Calculated properties

When triclinic Ti5O8 (P1) is calculated with r²SCAN+U, the K_0 is 183 GPa.

When hexagonal Rh5Gd (P6/mmm) is calculated with r2SCAN, the atomic volume is 16.7 Å^3/atom. In the lab, it shows a volume of 16.60 Å³/atom (diffraction).

We ran HSE06 + spin-orbit coupling on n-type carriers in orthorhombic Sn2Mg6Si (Immm) and found that its thermopower S with 1e+18 carriers/cm³ at room temperature is -475 μV/K, its thermopower S with 1e+19 carriers/cm³ at room temperature is -291 μV/K, its thermopower S with 1e+20 carriers/cm³ at room temperature is -146 μV/K and its thermopower S with 1e+21 carriers/cm³ at room temperature is -39 μV/K.

When triclinic C18H12BrN5O (P-1) is calculated with r²SCAN+rVV10, the C 2p electron count per atom (filled states) is 2.7, the occupied C 2p band centre relative to the VBM is -4.73 eV, the H 1s electron count per atom (filled states) is 0.7, the occupied H 1s band centre relative to the VBM is -5.38 eV, the O 2p electron count per atom (filled states) is 4.6 and the occupied O 2p band centre relative to the VBM is -2.93 eV.

We ran r2SCAN on tetragonal Pd4TiZr2Sb4 (I-42m) and found that its low-frequency dielectric constant is 21.5.

We ran r2SCAN on cubic SnLaB12 (Fm-3m) and found that its DOS at the Fermi level (SOC included) is 0.08 per eV per atom.

When a dilute V solute in Co25Ru4 (I-43m) is calculated with r2SCAN, the ΔH_sol(V) is -0.77 eV, the V solution enthalpy at saturation is 0.01 eV and the relaxation volume of the V solute is 1.5 Å^3.

We ran PBEsol+SOC on tetragonal Fe4MnV5 (P4/mmm) and found that its net magnetic moment μ is 0.29 Bohr magnetons per atom.

When hexagonal PtTi6Sb2 (P-62m) is calculated with r2SCAN, the mean Ti Bader volume is 12.6 Å^3, the mean Pt Bader volume is 28.0 Å^3 and the mean Sb Bader volume is 29.6 Å^3.

We ran r²SCAN+rVV10 with HSE06 band edges on Al_Si in tetragonal GaAgSiSe4 (I-4) (in the growth regime where the defect forms most readily) (remark: further charges may be stable) and found that its formation energy in the -1 charge state with the Fermi level at the valence band maximum is 1.18 eV.

We ran r2SCAN on K3ScGe2O7 (P63/mmc) and found that its Ge 4p electron count per atom (filled states) is 1.0, its occupied Ge 4p band centre relative to the VBM is -3.67 eV, its O 2p electron count per atom (filled states) is 5.1 and its occupied O 2p band centre relative to the VBM is -1.87 eV.

We ran r2SCAN on rhombohedral ScMgSe2 (R-3m) and found that its nearest-neighbour Mg–Se distance is 2.71 angstrom and its nearest-neighbour Sc–Se distance is 2.76 angstrom.

We ran r2SCAN on Ba2CeBe2P4 (C2/m) and found that its occupied P 3p band centre relative to the VBM is -1.85 eV.

We ran r2SCAN on orthorhombic PtPu2 (Pnma) and found that its Pu 6d electron count per atom (filled states) is 2.1, its mean energy of the filled plutonium 6d states measured from the Fermi level is -2.50 eV, its Pu 5f electron count per atom (filled states) is 5.4, its mean energy of the filled plutonium 5f states measured from the Fermi level is -1.03 eV, its Pt 5d electron count per atom (filled states) is 8.8 and its mean energy of the filled platinum 5d states measured from the Fermi level is -3.83 eV.

When triclinic C8H8O2 (P-1) is calculated with r²SCAN+rVV10, the K_0 is 14 GPa.

We ran vdW-DF-C09 on rhombohedral In4HgAs4Se (R3m) and found that its theoretical E_gap is 0.00 eV.

When v_O in orthorhombic AlAgO2 (Pna2_1) (4a site (0.03, 0.57, 0.31), in equilibrium with the host's decomposition products) is calculated with r²SCAN with HSE06 band edges (remark: further charges may be stable), the formation energy in the 0 charge state with the Fermi level at the valence band maximum is 4.25 eV.

When orthorhombic AgRhZr4 (Cmmm) is calculated with r2SCAN, the Zr 4d electron count per atom (filled states) is 3.1, the mean energy of the filled zirconium 4d states measured from the Fermi level is -1.64 eV, the Rh 4d electron count per atom (filled states) is 8.3, the mean energy of the filled rhodium 4d states measured from the Fermi level is -2.83 eV, the Ag 4d electron count per atom (filled states) is 9.7 and the mean energy of the filled silver 4d states measured from the Fermi level is -5.75 eV.

When a neutral P vacancy in BaMnRhP2 (I-4m2) (25-atom cell) is calculated with HSE06, the density of states N(E) averaged over approximately E_F ± 0.4 eV is 0.421 states/eV per atom, the spin polarization P close to the Fermi level is 15.01 %, the net μ_spin per cell is 15.9 Bohr magnetons and the maximum atom-resolved spin moment is 3.906 Bohr magnetons.

When monoclinic MnBiCl6 (C2) is calculated with r²SCAN+U+rVV10, the average on-site plus induced spin moment μ_s per Mn is 4 Bohr magnetons.

When P4_12_12 Ti5Si4(001)/F-43m BAs(100) is calculated with r²SCAN+rVV10 with HSE06 band edges (remark: this method failed a lab check: a barrier's change between two metals on one substrate), the n-SBH is 1.28 eV and the p-SBH is 0.471 eV.

We ran r²SCAN+U on orthorhombic Fe2ScO5B (Pbam) and found that its ΔH_f is -2.53 eV atom⁻¹.

We ran HSE06 on electrons in rock-salt PrN (Fm-3m) and found that its thermopower S with 1e+18 carriers/cm³ at 600 K is -437 μV/K, its thermopower S with 1e+19 carriers/cm³ at 600 K is -300 μV/K and its thermopower S with 1e+20 carriers/cm³ at 600 K is -129 μV/K.

When v_Zr⁰ (site 1 of 3) in rhombohedral NbZr3HfN5 (R3m) (30-atom host supercell, chemical potentials taken from the elemental phases) is calculated with PET-OMat-S (machine-learned potential), the ΔE_f is 2.21 eV.

When rhombohedral ordered In1.5Al0.5O3 (R-3) is calculated with r2SCAN, the VBM shift per unit temperature at room temperature excluding lattice expansion is 0.28 meV/K, the zero-point renormalization of the valence band maximum at fixed lattice parameters is 284 meV and the electron–phonon renormalisation of the valence band maximum at room temperature with fixed lattice parameters is 329 meV.

When perovskite TiYO3 (Pnma) is calculated with r2SCAN (remark: doubtful: differences from other cells or methods may come from unequal k-meshes, smearings or other settings), the maximum atom-resolved spin moment is 0.713 Bohr magnetons. When it is measured, the ordered moment is 0.753 μB (for Ti, 2 K, neutron powder diffraction).

When rhombohedral MgBa4S5 (R-3m) (same cell size and shape as Ba4MgSe5) is calculated with r2SCAN, the lowest zone-center optical phonon frequency (negative if imaginary) is -101.6 cm⁻¹, the average electronic part of the relative permittivity is 4.500, the isotropically averaged refractive index n(λ → ∞) is 2.121 and the refractive index difference n_e − n_o is -0.002.

When the (111) C54-TiSi2 surface (top layer Si, then Si and Ti) is calculated with r2SCAN, the outward displacement of the outermost Si atoms relative to the slab centre is -0.31 angstrom.

We ran r²SCAN+rVV10 on rhombohedral IrLa8As3Te4 (R-3m) and found that its mean energy of the filled arsenic 4s states measured from the Fermi level is -10.42 eV, its As 4p electron count per atom (filled states) is 3.8, its mean energy of the filled arsenic 4p states measured from the Fermi level is -2.42 eV, its Te 5s electron count per atom (filled states) is 1.6, its mean energy of the filled tellurium 5s states measured from the Fermi level is -11.69 eV and its Te 5p electron count per atom (filled states) is 4.5.

We ran r²SCAN+rVV10 with HSE06 band edges on In_Cd in monoclinic Sn2CdCaSe4 (P2/m) (in the growth regime where the defect forms most readily) and found that its formation energy in the +1 charge state with the Fermi level at the valence band maximum is 0.00 eV and its formation energy in the 0 charge state with the Fermi level at the valence band maximum is 0.28 eV.

We ran PBEsol on the (110) orthorhombic Li2SiO3 surface (Cmc2_1) (9.3 Å thin film) and found that its E_vac − E_CBM is 1.46 eV.

When RaPH (R3m) is calculated with HSE06, the theoretical E_gap is 1.70 eV.